Simulation summary

Ti2AlN(0001) (P63/mmc) on TiAlN2(001) (P4/mmm) [rock salt (100)] by r2SCAN+rVV10 → work of separation 3.12 J/m², shortest distance across 2.48 Å, contact potential 3.22 eV
D019 WCo3 in P63/mmc, dilute Te solute by DFT (r2SCAN) (remark: it replaces W; with a chemical potential of 0.0 eV for the replaced atom) → heat of solution from its element 1.70 eV
Mg2Cr3O8 in P63mc by r2SCAN+U → bulk modulus 156 GPa
SbO(SO4) in P-1 by DFT (r2SCAN) → mean electron mass 0.55 electron masses
HfNiIrIn in F-43m by DFT (r2SCAN) → energy of formation -0.58 eV per atom
BPH in P63mc, Si incorporated on the P sublattice by r2SCAN, against HSE06's band edges → defect's donor level, below the conduction-band bottom 2.47 eV, dopant acceptor level above the valence-band top 0.77 eV, defect's deepest level, from the nearer band edge 0.77 eV
Cs2Hf3Se6 in C2/m, (10-1) surface by r2SCAN+rVV10 → work function 2.74 eV
TaVSi3C5 in Cm by SevenNet-l3i5 (machine-learned potential) → volume 11.4 Å³ per atom
zinc blende BeTe by DFT (r2SCAN) → share of the positive part of the expansion at 300 K that modes with a negative Grüneisen parameter cancel, by r2SCAN 0.00 %, mean linear thermal expansion at 300 K in the full quasi-harmonic approximation by r2SCAN 8.6 10⁻⁶/K [measured: linear thermal expansion coefficient = 7.66 10⁻⁶/K (zinc blende, 300 K)]
TmSiO in P63mc, (0001) surface by DFT (r2SCAN) → surface energy 1.15 J/m²
Y3Cu2Al4 in C2/m by DFT (r2SCAN) → electrons per atom (filled shells, Y 4d) 2.2, band centre from the Fermi level (filled shells, Y 4d) -2.12 eV, electrons per atom (filled shells, Cu 3d) 9.7, band centre from the Fermi level (filled shells, Cu 3d) -3.22 eV, electrons per atom (filled shells, Al 3p) 2.4, band centre from the Fermi level (filled shells, Al 3p) -2.35 eV
Mg3Rh4Si in I4/mmm by DFT (r2SCAN) → width of hyperbolic range 0.00 eV, mean interband ε2 from 800 to 2500 nm 19
Ba3Zr2S7 in Cmmm by r2SCAN+rVV10 → electron mass within layers 0.20 m_e, electron density of states mass 0.74 m_e, effective density of conduction states at 300 K 1.6e+19 per cm³, distance to the next conduction band 0.05 eV, hole mass 1.5 m_e, hole mass within layers 1.8 m_e
Fr2Pb2Ge2O7 in P-3m1 by r2SCAN + spin-orbit coupling → valence spin splitting 0.00 meV, valence spin splitting coefficient α 0.00 eV Å, conduction spin splitting 0.00 meV, conduction spin splitting coefficient α 0.00 eV Å
ScMn2Ge2 in I4/mmm by DFT (r2SCAN) → bulk modulus 80 GPa
SrNi2P4 in I4/mmm by DFT (r2SCAN) → plasma frequency 3.38 eV, rms Fermi velocity 5.07 ×10⁵ m/s, resistivity times mean free path 22.8 ×10⁻¹⁶ Ω m², lowest plasma frequency 3.19 eV, highest plasma frequency 3.47 eV, resistivity times mean free path along best axis 22.5 ×10⁻¹⁶ Ω m²
Cs4OI2 in I4/mmm by r2SCAN+rVV10 → electron density of states mass 0.38 m_e, effective density of conduction states at 300 K 5.8e+18 per cm³, distance to the next conduction band 0.52 eV, hole mass 1.2 m_e, hole density of states mass 6.0 m_e, effective density of valence states at 300 K 3.7e+20 per cm³
FeGe in C2/m, at 300 kelvin by DFT (r2SCAN) → frequency below which heat is carried (50%) 75 cm-1, frequency below which heat is carried (90%) 206 cm-1
CaAuAl4 in Cmcm by DFT (r2SCAN) → interband ε2 (0.5 eV) 59, interband ε2 (0.75 eV) 52, interband ε2 (1 eV) 34, interband ε2 (1.25 eV) 30, interband ε2 (1.5 eV) 27, interband ε2 (2 eV) 29
NbPd2Pt2 in C2/m by DFT (r2SCAN) → plasma frequency 3.71 eV, rms Fermi velocity 3.41 ×10⁵ m/s, resistivity times mean free path 13.8 ×10⁻¹⁶ Ω m², lowest plasma frequency 3.52 eV, highest plasma frequency 4.02 eV, resistivity times mean free path along best axis 11.6 ×10⁻¹⁶ Ω m²
SnGe in P3m1, under 3 GPa by DFT-LDA → lowest optical phonon at the zone centre (negative if imaginary) 35.62 cm⁻¹
La3Nb2Ge2 in Pbcm by DFT (r2SCAN) → density 6.87 g/cm³, energy above competing phases 385 meV/atom, cohesive energy 4.90 eV/atom, states at Fermi level 0.74 per eV per atom
Cu5As in Cmmm by DFT (r2SCAN) → reflectance (450 nm) 53 %, reflectance (550 nm) 54 %, reflectance (633 nm) 60 %, reflectance (650 nm) 62 %
Ca2MoF8 in C2/m, at 300 kelvin by r2SCAN+U → lattice thermal conductivity 2.9 W/(m K), isotopically pure lattice thermal conductivity 2.9 W/(m K), lattice thermal conductivity in 100 nm grains 2.4 W/(m K), lattice thermal diffusivity 1.2 mm²/s, isochoric heat capacity 2.38 MJ/(m³ K), heat capacity weighted anharmonic linewidth percent of frequency 5.4
Ba2HgS5 in Pnma by rev-vdW-DF2 → volume 27.3 Å³ per atom [measured: volume = 27.67 Å³/atom (293 K, diffraction)]
tetragonal spinel Mn3O4(001) surface, outermost layer a half layer of Mn, subsurface Mn2O4, from the bulk band edges by hybrid DFT (HSE06) → surface electron affinity 3.31 eV
Sr2PO3N in Pnma, Er incorporated on the Sr sublattice, 4c (0.01, 0.25, 0.2) by r2SCAN with HSE06 band edges (remark: further charges may be stable) → emission width at 300 K (hole capture at charge 0) 0.68 eV
CaLa2Te4 in I-42d by r2SCAN+rVV10 and r2SCAN → electron Frohlich coupling 1.03, electron polaron binding 21 meV, electron polaron mass 0.58 m_e, mean longitudinal polar phonon 20 meV
Sc12Ni6Sn in Im-3 by DFT (r2SCAN) → field gradient Vzz (Sc) -1.81 ×10²¹ V/m², field gradient's asymmetry (Sc) 0.03, quadrupole coupling size (Sc) 9.63 MHz, highest NQR line (Sc) 2.06 MHz, field gradient Vzz (Ni) -7.77 ×10²¹ V/m², field gradient's asymmetry (Ni) 0.83
Pd4Cu in I4/mmm by DFT (r2SCAN) → states at the Fermi level per eV per atom of its element (Pd 4d) 1.41, states at the Fermi level per eV per atom of its element (Cu 3d) 0.42
Na2PbNiCl6 in R3 by r2SCAN+U+rVV10 → energy above hull 68 meV/atom, density 3.60 g/cm³, formation energy with spin-orbit coupling -1.466 eV/atom
single-layer PtSe2 in contact with Ti3C2Cl2 by r2SCAN+rVV10 → unrelaxed work of separation 0.244 J/m², spacing 3.417 Å, work function of the contact 4.523 eV, change of vacuum level on adding the sheet 0.153 eV